DFT results

Task: estimate the r²SCAN result for CeNi2Ge2 (I4/mmm).
Answer: ρλ along the worst axis 15.0 ×10⁻¹⁶ Ω m²

Task: estimate the r²SCAN result for AlNbPdTi (P4mm).
Answer: imaginary part of the interband dielectric function at 0.5 eV 76, imaginary part of the interband dielectric function at 0.75 eV 57, imaginary part of the interband dielectric function at 1 eV 43, imaginary part of the interband dielectric function at 1.25 eV 38, imaginary part of the interband dielectric function at 1.5 eV 35 and imaginary part of the interband dielectric function at 2 eV 23

Task: estimate the HSE06 result for Ba4InTe5 (I4).
Answer: maximum absolute site-projected moment within In spheres 0.21 Bohr magnetons

Q: What does r²SCAN give for Ag4La3Sn4 (Immm)?
A: The 5s-projected electron count per Sn site in the occupied bands is 1.4, the DOS-weighted average of E − EF over occupied Sn 5s states is -7.41 eV, the 5p-projected electron count per Sn site in the occupied bands is 3.1 and the DOS-weighted average of E − EF over occupied Sn 5p states is -2.12 eV.

Q: What does r²SCAN give for FePd5S (P4/mmm)?
A: The stiffness coefficient c11 is 216 GPa, the stiffness coefficient c12 is 150 GPa, the stiffness coefficient c13 is 129 GPa, the stiffness coefficient c33 is 224 GPa, the stiffness coefficient c44 is 53.7 GPa and the stiffness coefficient c66 is 80.5 GPa.

Task: estimate the r²SCAN + spin-orbit coupling result for conduction electrons in HgMg3S4 (Pmn21).
Answer: maximum PF/τ at room temperature 2.2 ×10¹⁰ W/(m K² s), maximum PF/τ at 600 K 5.9 ×10¹⁰ W/(m K² s) and maximum PF/τ at 900 K 10 ×10¹⁰ W/(m K² s)

Q: What does r²SCAN give for Ba2Ag6InAl (C2/m)?
A: The G is 17.1 GPa, the elastic modulus is 46.0 GPa, the Poisson's ratio (μ) is 0.34, the density is 6.70 g cm⁻³, the bulk modulus of elasticity is 48.6 GPa and the A^U is 2.2.

Q: What does r²SCAN give for Ta2Nb6W (I4/mmm)?
A: The total magnetic moment per atom is 0.00 μB per atom.

Q: What does HSE06 give for a configurationally random alloy of InxAl1−xP (x = 0.631) (F-43m)?
A: The X-valley bandgap measured from the VBM is 2.31 eV.

Task: estimate the r²SCAN+U result for CsNiCr2O8 (P-1).
Answer: energy above the convex hull 69 meV per atom and density 3.71 g cm⁻³

Task: estimate the r²SCAN+U result for MnO6TeZn2 (C2/c).
Answer: unsigned quadrupole coupling constant (QCC) of Mn 34.2 MHz, highest ν_NQR(Mn) 9.77 MHz, principal EFG component Vzz at the Te site -6.87 ×10²¹ V/m² and Te quadrupolar asymmetry parameter ηQ 0.19

Q: What does r²SCAN give for Ca2Au3Ga5 (Cmc21)?
A: The heat of formation is -0.57 eV/atom.

Task: estimate the r²SCAN+rVV10 result for C15H16O2S2 (P-1).
Answer: C–H nearest-neighbor distance 1.08 Å, C–C nearest-neighbor distance 1.36 Å, C–O nearest-neighbor distance 1.36 Å and C–S nearest-neighbor distance 1.75 Å

Task: estimate the a dielectric-dependent hybrid + spin-orbit coupling result for Ba0.5Ca0.5Hf0.25Sn0.75O3/lead titanate, strained to Ba0.5Pb0.5TiO3 (001).
Answer: VBM of the first layer relative to the second layer -1.79 eV, theoretical bandgap of the first layer 5.34 eV and theoretical bandgap of the second layer 2.42 eV

Task: estimate the r²SCAN+U result for Na5NpO4 (C2/m).
Answer: mean atomic volume 17.0 A^3/atom

Q: What does r²SCAN with HSE06 band edges give for a S substitutional on N (SN) in beta-strontium cyanamide (at the defect's most favorable μ limit)?
A: The formation energy at the VBM for charge state +1 is 1.37 eV, the formation energy at the VBM for charge state 0 is 4.17 eV and the formation energy at the VBM for charge state -1 is 6.51 eV.

Task: estimate the PBEsol result for CuIn2 (Fm-3m).
Answer: electronic DOS in a window of about ±0.2 eV centered on the Fermi energy 0.337 states/eV per atom and average Fermi velocity 12.67 10⁵ m/s

Task: estimate the r²SCAN+rVV10 result for AgInTe2 (P-4m2) (remark: without LO-TO splitting).
Answer: highest optical phonon frequency at Γ 177 cm⁻¹
When AgInTe2 (I-42d) is measured, the highest zone-centre phonon is 168 cm⁻¹ (far-infrared reflectivity).

Task: estimate the r²SCAN result for MgZn3Ge4O12 (C2).
Answer: mean Mg–neighbor distance (6 nearest neighbors) 2.086 Å and mean Zn–neighbor distance (6 nearest neighbors) 2.132 Å

Task: estimate the r²SCAN result for GePd2Sr (Pmmn).
Answer: principal EFG component Vzz at the Sr site -7.26 ×10²¹ V/m², Sr quadrupolar asymmetry parameter ηQ 0.02, unsigned quadrupole coupling constant (QCC) of Sr 53.6 MHz, highest ν_NQR(Sr) 8.93 MHz, principal EFG component Vzz at the Pd site 11.5 ×10²¹ V/m² and Pd quadrupolar asymmetry parameter ηQ 0.08

Task: estimate the r²SCAN result for Li2CdSnS4 (Pmn21).
Answer: stiffness coefficient c11 76.3 GPa, stiffness coefficient c12 29.6 GPa, stiffness coefficient c13 25.4 GPa, stiffness coefficient c22 54.5 GPa, stiffness coefficient c23 23.7 GPa and stiffness coefficient c33 71.3 GPa

Task: estimate the r²SCAN result for InNbTa4 (C2/m) (remark: metallic, and in good metals electrons carry most of the heat).
Answer: Pugh ratio (K/G) 2.59, P-wave velocity VP 4.42 km/s, sound velocity vT (shear mode) 2.23 km/s, vm 2.50 km/s, Debye temperature θD 281 K and minimal lattice thermal conductivity (k_min) 0.70 W/mK

Task: estimate the HSE06 result for CuNi2O3 (Ama2).
Answer: average altermagnetic spin splitting (HSE06) 0.071 eV

Q: What does r²SCAN give for InY2 (P63/mmc)?
A: The G is 29.7 GPa, the elastic modulus is 75.8 GPa, the Poisson's ratio (μ) is 0.28, the density is 5.70 g cm⁻³, the bulk modulus of elasticity is 56.7 GPa and the A^U is 0.70.

Q: What does r²SCAN+rVV10 give for rhodium(001) in contact with zinc oxide (11−20) (wurtzite structure)?
A: The interfacial distance is 1.95 Å.

Q: What does r²SCAN+rVV10 with HSE06 band edges give for a germanium dioxide (10-11) [P3121]/titanium dioxide (100) [P42/mnm] stack?
A: The VBM of the film relative to the substrate is -1.35 eV and the CBM of the film relative to the substrate is 0.71 eV.

Q: What does r²SCAN give for CdO6Pb2Te (C2/c)?
A: The 5s-projected electron count per Te site in the occupied bands is 0.7, the DOS-weighted average of E − E_VBM over occupied Te 5s states is -9.69 eV, the 5p-projected electron count per Te site in the occupied bands is 1.2, the DOS-weighted average of E − E_VBM over occupied Te 5p states is -5.45 eV, the 2p-projected electron count per O site in the occupied bands is 5.0 and the DOS-weighted average of E − E_VBM over occupied O 2p states is -2.50 eV.

Q: What does PET-OMat-S (machine-learned potential) give for HISSr (P63mc) (in the unit cell of SrHSBr)?
A: The lowest zone-center optical phonon frequency (negative if imaginary) is 22.41 cm⁻¹.

Q: What does HSE06 give for FeSc2AlO6 (P-6m2)?
A: The theoretical Eg is 3.21 eV.

Task: estimate the HSE06 result for a Li substitutional on Cd (LiCd) in AgCd2InS4 (I-42m).
Answer: trap level Et − Ev (0/−1) 0.10 eV and trap depth Ec − Et (0/−1) 1.66 eV

Task: estimate the r²SCAN result for bismuth scandate (BiScO3) (Pnma).
Answer: G 61.6 GPa, elastic modulus 153 GPa, Poisson's ratio (μ) 0.24, density 7.28 g cm⁻³, bulk modulus of elasticity 95.6 GPa and A^U 0.15

Q: What does r²SCAN+U give for CoF6Pt (P-31c)?
A: The effective density of states in the valence band at room temperature is 5.1e+20 cm⁻³, the spacing between the uppermost valence band and the next one of like spin is 0.00 eV and the absolute energy difference between the majority- and minority-spin VBMs is 0.30 eV.